Calculated properties

With HSE06, we obtain for C12H14N2NiO4 (C2/c) a theoretical band gap of 3.91 eV.
Calculations on (H3O)Al(H5O2)F5·2H2O (Pc) with r2SCAN+rVV10 and r2SCAN yield a Frohlich constant for electrons of 3.90, a stabilisation energy of the electron polaron of 349 meV, an effective mass of the electron polaron of 1.3 m_e, a Fröhlich electron-phonon coupling parameter for holes of 13.5 and an average ħω_LO of 85 meV.
With r2SCAN with HSE06 band edges, we obtain for F on O's site in two-layer pseudowollastonite (CaSiO3) (C2/c) (site 8f at 0.23 0.4 0.39, in the growth that favours it most) a charge-state +1 formation energy (EF at the VB maximum) of -3.15 eV, a charge-state 0 formation energy (EF at the VB maximum) of 2.30 eV and a charge-state -1 formation energy (EF at the VB maximum) of 6.79 eV.
Calculations on K3La3CeSe8 (R-3m) with r2SCAN+rVV10 yield an electric field gradient Vzz at K of -1.01 ×10²¹ V/m², an EFG asymmetry parameter η at the K site of 0.08, a magnitude of the K quadrupole coupling constant of 1.47 MHz, a highest pure quadrupole resonance frequency of potassium of 0.736 MHz, an electric field gradient Vzz at La of 5.49 ×10²¹ V/m² and an EFG asymmetry parameter η at the La site of 0.31.
Calculations on BaRhAsO6 (P312) with r2SCAN yield a max. atomic-sphere spin moment ms of 0.87 Bohr magnetons.
With r2SCAN, we obtain for PtZnBi (F-43m) an intraband plasma frequency of 6.27 eV, a Fermi velocity vF (rms) of 10.1 ×10⁵ m/s and a resistivity–mean free path product (ρλ) of 12.9 ×10⁻¹⁶ Ω m².
With r2SCAN, we obtain for a random alloy of Ba2YRu0.75Ir0.25O6 (Fm-3m) an average magnitude of the local Ir spin moment (atomic spheres) of 0.82 Bohr magnetons, an average magnitude of the local Ru spin moment (atomic spheres) of 1.55 Bohr magnetons and an average magnitude of the local O spin moment (atomic spheres) of 0.10 Bohr magnetons.
With PBEsol, we obtain for CdSiF6 (R-3) (-2% biaxial strain in the (10-10) plane) a softest optical mode frequency at q = 0 (negative if unstable) of 114.1 cm^-1.
With LDA, we obtain for Sr2CaAl3 (P4/mmm) (on the lattice of Sr2CaMg3) a mean density of states in a window of roughly ±0.2 eV centred on EF of 0.694 states/eV per atom.
With r2SCAN, we obtain for LiLa2Ge4Si2 (Cmmm) an atomic volume of 21.4 Å³ per atom. Measurements on it find a volume of 21.21 Å³/atom (293 K, diffraction).
With r2SCAN, we obtain for Ca2MgSbO6 (P21/c) an average phonon frequency ⟨ω⟩ of 317 cm^-1, a Debye temperature from the mean lattice vibrational frequency of 609 K, a max. phononic bandgap width of 81 cm^-1, a zero-point energy (ZPE) of 59.0 meV per atom and a specific isochoric heat capacity cv at T = 298 K of 0.624 J/(g K).
Calculations on InSb3F18 (P-3c1) with r2SCAN+rVV10 yield a largest phonon frequency in the Brillouin zone of 728 cm^-1, an average phonon frequency ⟨ω⟩ of 308 cm^-1, a Debye temperature from the mean lattice vibrational frequency of 591 K, a max. phononic bandgap width of 70 cm^-1, a zero-point energy (ZPE) of 57.3 meV per atom and a specific isochoric heat capacity cv at T = 298 K of 0.537 J/(g K).